First-principles data

GaYb [Pm-3m] by r2SCAN -> energy above hull 10 meV/atom, cohesive energy 3.04 eV/atom, states at Fermi level 0.82 per eV per atom, unenhanced Sommerfeld coefficient 3.88 mJ/(mol K²), density 8.93 g/cm³, formation energy with spin-orbit coupling -0.628 eV/atom
Ag2GeTe4 [I-42m] by r2SCAN+rVV10 -> energy above hull 96 meV/atom, cohesive energy 2.88 eV/atom, states at Fermi level 0.77 per eV per atom, unenhanced Sommerfeld coefficient 12.74 mJ/(mol K²), density 6.27 g/cm³, formation energy with spin-orbit coupling 0.034 eV/atom
MgSr2 [P4/mmm] by r2SCAN -> energy above hull 28 meV/atom, cohesive energy 1.79 eV/atom, states at Fermi level 1.00 per eV per atom, unenhanced Sommerfeld coefficient 7.08 mJ/(mol K²), density 2.54 g/cm³
Au4AgCa5 [P4/mmm] by r2SCAN -> energy above hull 36 meV/atom, cohesive energy 3.41 eV/atom, states at Fermi level 0.70 per eV per atom, unenhanced Sommerfeld coefficient 16.4 mJ/(mol K²), density 7.66 g/cm³, formation energy with spin-orbit coupling -0.716 eV/atom
TiNb2Mo6 [P-1] by r2SCAN -> energy above hull 44 meV/atom, cohesive energy 5.80 eV/atom, states at Fermi level 0.60 per eV per atom, unenhanced Sommerfeld coefficient 12.78 mJ/(mol K²), density 9.27 g/cm³
Pd3Ag2Te8 [C2/m] by r2SCAN+rVV10 -> energy above hull 70 meV/atom, cohesive energy 3.25 eV/atom, states at Fermi level 0.43 per eV per atom, unenhanced Sommerfeld coefficient 13.3 mJ/(mol K²), density 7.65 g/cm³, formation energy with spin-orbit coupling -0.187 eV/atom
Hf4GaC2Te [P-6m2] by r2SCAN -> energy above hull 67 meV/atom, cohesive energy 6.58 eV/atom, states at Fermi level 0.19 per eV per atom, unenhanced Sommerfeld coefficient 3.52 mJ/(mol K²), density 11.51 g/cm³, formation energy with spin-orbit coupling -0.855 eV/atom
SnTi3 [Pm-3m] by r2SCAN -> energy above hull 41 meV/atom, cohesive energy 4.63 eV/atom, states at Fermi level 0.84 per eV per atom, unenhanced Sommerfeld coefficient 7.88 mJ/(mol K²), density 5.91 g/cm³, formation energy with spin-orbit coupling -0.303 eV/atom; vs experimental value: SnTi3 (P63/mmc): density = 6 g/cm³
Ir2Al2Si [P-3m1] by r2SCAN -> energy above hull 60 meV/atom, cohesive energy 6.02 eV/atom, states at Fermi level 0.35 per eV per atom, unenhanced Sommerfeld coefficient 4.10 mJ/(mol K²), density 10.32 g/cm³, formation energy with spin-orbit coupling -0.787 eV/atom
ZnAg4Pd5 [P4/mmm] by r2SCAN -> energy above hull 13 meV/atom, cohesive energy 3.53 eV/atom, states at Fermi level 0.33 per eV per atom, unenhanced Sommerfeld coefficient 7.7 mJ/(mol K²), density 10.94 g/cm³
AlRuCoV [F-43m] by r2SCAN -> energy above hull 53 meV/atom, cohesive energy 5.35 eV/atom, states at Fermi level 0.50 per eV per atom, unenhanced Sommerfeld coefficient 4.72 mJ/(mol K²), density 7.85 g/cm³
Cu4Hf3Si4 [Immm] by r2SCAN -> energy above hull 14 meV/atom, cohesive energy 5.37 eV/atom, states at Fermi level 0.26 per eV per atom, unenhanced Sommerfeld coefficient 6.8 mJ/(mol K²), density 9.19 g/cm³, formation energy with spin-orbit coupling -0.522 eV/atom
MnNi7As2Te2 [I4/mmm] by r2SCAN -> energy above hull 81 meV/atom, cohesive energy 4.02 eV/atom, states at Fermi level 0.47 per eV per atom, unenhanced Sommerfeld coefficient 13.2 mJ/(mol K²), density 7.88 g/cm³, formation energy with spin-orbit coupling -0.180 eV/atom
PdPtZn2 [P4/mmm] by r2SCAN -> energy above hull 9 meV/atom, cohesive energy 3.80 eV/atom, states at Fermi level 0.19 per eV per atom, unenhanced Sommerfeld coefficient 1.80 mJ/(mol K²), density 12.8 g/cm³, formation energy with spin-orbit coupling -0.599 eV/atom
ZnSr2SbS5 [Cmc21] by r2SCAN -> energy above hull 84 meV/atom, cohesive energy 3.83 eV/atom, states at Fermi level 0.36 per eV per atom, unenhanced Sommerfeld coefficient 7.74 mJ/(mol K²), density 4.09 g/cm³, formation energy with spin-orbit coupling -1.337 eV/atom
TaV2Au2 [I4/mmm] by r2SCAN -> energy above hull 24 meV/atom, cohesive energy 4.96 eV/atom, states at Fermi level 0.57 per eV per atom, unenhanced Sommerfeld coefficient 6.70 mJ/(mol K²), density 13.84 g/cm³, formation energy with spin-orbit coupling -0.151 eV/atom
PdTi4Se8 [R-3m] by r2SCAN -> energy above hull 76 meV/atom, cohesive energy 4.44 eV/atom, states at Fermi level 0.44 per eV per atom, unenhanced Sommerfeld coefficient 13.4 mJ/(mol K²), density 5.35 g/cm³
Ta2Pt9Al [P4/mmm] by r2SCAN -> energy above hull 57 meV/atom, cohesive energy 6.59 eV/atom, states at Fermi level 0.54 per eV per atom, unenhanced Sommerfeld coefficient 15.2 mJ/(mol K²), density 19.3 g/cm³, formation energy with spin-orbit coupling -0.690 eV/atom
Be2Lu3Si4 [C2/m] by r2SCAN -> energy above hull 0.0 meV/atom, cohesive energy 5.04 eV/atom, states at Fermi level 0.23 per eV per atom, unenhanced Sommerfeld coefficient 4.95 mJ/(mol K²), density 7.33 g/cm³
Rh2MnNb [P4/mmm] by r2SCAN -> energy above hull 0.0 meV/atom, cohesive energy 5.61 eV/atom, states at Fermi level 0.53 per eV per atom, unenhanced Sommerfeld coefficient 5.04 mJ/(mol K²), density 9.93 g/cm³
ZnCu2Mg2 [C2/c] by r2SCAN -> energy above hull 59 meV/atom, cohesive energy 2.65 eV/atom, states at Fermi level 0.29 per eV per atom, unenhanced Sommerfeld coefficient 3.35 mJ/(mol K²), density 5.11 g/cm³
GaIn2Pd8 [Immm] by r2SCAN -> energy above hull 72 meV/atom, cohesive energy 4.15 eV/atom, states at Fermi level 0.29 per eV per atom, unenhanced Sommerfeld coefficient 7.6 mJ/(mol K²), density 10.74 g/cm³
AlZnAg3Mg [Cmcm] by r2SCAN -> energy above hull 33 meV/atom, cohesive energy 2.65 eV/atom, states at Fermi level 0.26 per eV per atom, unenhanced Sommerfeld coefficient 3.60 mJ/(mol K²), density 7.36 g/cm³
Au2AgCu2Pd2 [C2/m] by r2SCAN -> energy above hull 37 meV/atom, cohesive energy 3.77 eV/atom, states at Fermi level 0.28 per eV per atom, unenhanced Sommerfeld coefficient 4.69 mJ/(mol K²), density 13.28 g/cm³, formation energy with spin-orbit coupling -0.101 eV/atom
RuLaPN [P4/nmm] by r2SCAN -> energy above hull 0.0 meV/atom, cohesive energy 5.95 eV/atom, states at Fermi level 0.30 per eV per atom, unenhanced Sommerfeld coefficient 2.84 mJ/(mol K²), density 7.43 g/cm³
Al4V2Hf [I4/mmm] by r2SCAN -> energy above hull 0.0 meV/atom, cohesive energy 4.72 eV/atom, states at Fermi level 0.25 per eV per atom, unenhanced Sommerfeld coefficient 4.20 mJ/(mol K²), density 5.83 g/cm³, formation energy with spin-orbit coupling -0.425 eV/atom
Pt4BaSi12 [Im-3] by r2SCAN -> energy above hull 81 meV/atom, cohesive energy 5.14 eV/atom, states at Fermi level 0.55 per eV per atom, unenhanced Sommerfeld coefficient 22.1 mJ/(mol K²), density 6.95 g/cm³, formation energy with spin-orbit coupling -0.387 eV/atom
Zn2Au2Y3Si4 [Immm] by r2SCAN -> energy above hull 7 meV/atom, cohesive energy 4.43 eV/atom, states at Fermi level 0.38 per eV per atom, unenhanced Sommerfeld coefficient 9.8 mJ/(mol K²), density 7.15 g/cm³, formation energy with spin-orbit coupling -0.742 eV/atom
ScSb (scandium antimonide) [P63/mmc] by r2SCAN+rVV10 -> energy above hull 6 meV/atom, cohesive energy 4.63 eV/atom, states at Fermi level 0.17 per eV per atom, unenhanced Sommerfeld coefficient 0.82 mJ/(mol K²), density 5.39 g/cm³, formation energy with spin-orbit coupling -1.125 eV/atom; vs experimental value: ScSb (Fm-3m): cohesive energy = 774 kJ/mol (heats of formation), formation enthalpy = -224 kJ/mol (298 K, direct synthesis calorimetry)
Ba4Ag3Au [Pmm2] by r2SCAN -> energy above hull 5 meV/atom, cohesive energy 2.92 eV/atom, states at Fermi level 0.76 per eV per atom, unenhanced Sommerfeld coefficient 14.32 mJ/(mol K²), density 6.23 g/cm³, formation energy with spin-orbit coupling -0.391 eV/atom
CoMnLaGe2 [I-4m2] by r2SCAN -> energy above hull 15 meV/atom, cohesive energy 4.51 eV/atom, states at Fermi level 0.17 per eV per atom, unenhanced Sommerfeld coefficient 1.95 mJ/(mol K²), density 7.17 g/cm³
Ru5Ta4Mg [P4/mmm] by r2SCAN -> energy above hull 55 meV/atom, cohesive energy 6.92 eV/atom, states at Fermi level 0.60 per eV per atom, unenhanced Sommerfeld coefficient 14.0 mJ/(mol K²), density 13.29 g/cm³, formation energy with spin-orbit coupling -0.427 eV/atom